First-principles data

## Ag$_{3}$Al$_{3}$ScZr$_{2}$ (Amm2)
vdW-DF-cx results
calculated VBM–CBM gap: 0.0 eV

## GeMg$_{2}$Rh$_{4}$Zr (P4/mmm)
HSE06 results
calculated VBM–CBM gap: 0.0 eV

## BaF$_{6}$Mo (R$\bar{3}$m)
PBEsol results
calculated VBM–CBM gap: 0.0 eV

## Mg$_{0.75}$Mn$_{0.25}$Te (P6$_{3}$mc), random mixed crystal
HSE06 results
calculated VBM–CBM gap: 3.2 eV

## NaTlBaO3 (C2/c)
HSE06 results
calculated VBM–CBM gap: 2.4 eV

## Cs3In2Cl9 (R-3c)
r2SCAN+rVV10 results
calculated VBM–CBM gap: 4.1 eV

## C$_{6}$H$_{12}$N$_{2}$O$_{8}$S$_{2}$ (P$\bar{1}$)
r2SCAN+rVV10 results
calculated VBM–CBM gap: 4.7 eV

## BBe$_{2}$F$_{2}$KO$_{3}$ (R$\bar{3}$c)
HSE06 results
calculated VBM–CBM gap: 8.1 eV
experiment: BBe2F2KO3 (R32): optical gap = 8.45 eV (UV absorption edge)

## Ge$_{4}$Pd$_{4}$Pt$_{3}$ (P3m1)
PBEsol results
calculated VBM–CBM gap: 0.0 eV

## Ni$_{2}$PdSi$_{2}$ (I4/mmm)
LDA results
calculated VBM–CBM gap: 0.0 eV

## ordered ZnSe$_{0.5}$Te$_{0.5}$ (R3m), +2% isotropic strain within the (0001) plane
r2SCAN0 results
calculated VBM–CBM gap: 2.5 eV
experiment: unstrained ZnSe0.5Te0.5 (alloy, F-43m): band gap = 2.3 eV

## K4SeTe (R-3m), on the lattice of Rb4SeTe
DD-r2SCANH results
calculated VBM–CBM gap: 3.5 eV

## Ba2HfZrO6 (Fm-3m), -3% biaxial strain in the (001) plane
HSE06 results
calculated VBM–CBM gap: 4.9 eV

## PdAu2Zn (I4/mmm)
HSE06 results
calculated VBM–CBM gap: 0.0 eV

## C54 Ge$_{2}$Ti (Fddd), +1% isotropic strain within the (001) plane
HSE06 results
calculated VBM–CBM gap: 0.0 eV
experiment: unstrained Ge2Ti (Fddd): band gap = 0 eV (metallic, no gap)

## O$_{6}$PmSbSn (P$\bar{3}$1c)
HSE06 results
remark: 4f levels left out
calculated VBM–CBM gap: 5.0 eV